Calculated properties

HSE06 run on monoclinic LiBPO4F (space group No. 4) finished: calculated E_gap = 8.52 eV
WC run on rock-salt ScN (space group Fm-3m) finished: cell volume per atom = 11.2 Å3/atom [measured: volume 11.39 Å³/atom (diffraction)]
r2SCAN run on orthorhombic intermetallic Ca2Pt2Be (space group No. 71) finished: total magnetic moment per atom = 0.00 μ_B/atom
r2SCAN+rVV10 run on TaS2, sheet (remark: doubtful: it includes the strain energy of another functional's geometry) finished: ΔEf = -1.17 eV atom⁻¹
a learned potential, quasi-harmonic to first order, on a structure that the potential relaxed and DFT didn't run on NaHfZr2N4 (space group Cmmm) finished: linear thermal expansion coefficient αc at room temperature calculated with a machine learning interatomic potential = 7.0 10⁻⁶/K
linear response in r2SCAN run on cubic intermetallic YMgRh4 (space group No. 216) finished: electron-phonon coupling constant = 0.54
PBE run on trigonal calcium magnesium arsenide CaMg2As2 (space group No. 164) finished: cell volume per atom = 23.7 Å3/atom [measured: volume 23.26 Å³/atom (diffraction)]
PBEsol run on NaTl-type CdLi (space group No. 227) (remark: without LO-TO splitting) finished: highest Γ-point phonon frequency = 335 1/cm
PBEsol run on tetragonal yttrium scandium indium nitride YSc2InN4 (space group No. 119) (remark: doubtful) finished: ε(0) = 70.0
r2SCAN run on orthorhombic chromium nickel boride CrNiB (space group No. 63), no spin finished: density = 7.48 g/cm3, crystal binding energy relative to isolated atoms = 4.98 eV atom⁻¹, density of states at the Fermi level = 0.77 per eV per atom
r2SCAN run on monoclinic lithium copper tantalum oxide Li2CuTaO4 (space group No. 14) finished: density = 6.38 g/cm3, formation energy with respect to competing phases = 30 meV per atom, crystal binding energy relative to isolated atoms = 5.62 eV atom⁻¹
r2SCAN+rVV10 run on hexagonal ZrBrCl (space group No. 186) finished: exfoliation energy = 16.9 meV/Å²
HSE06+D3 run on MgBe2N2 (space group R-3m) finished: cell volume per atom = 8.8 Å3/atom [measured: MgBe2N2 (P-3m1): volume 7.70 Å³/atom (diffraction)]
r2SCAN+rVV10 run on tetragonal rubidium beryllium phosphide RbBeP (space group No. 129) finished: shear modulus = 22 GPa, tensile modulus = 51 GPa
r2SCAN run on orthorhombic palladium bromide PdBr2 (space group No. 58) finished: total magnetic moment per atom = 0.00 μ_B/atom
r2SCAN run on monoclinic lanthanum carbide LaC4 (space group No. 12) finished: calculated E_gap = 0.00 eV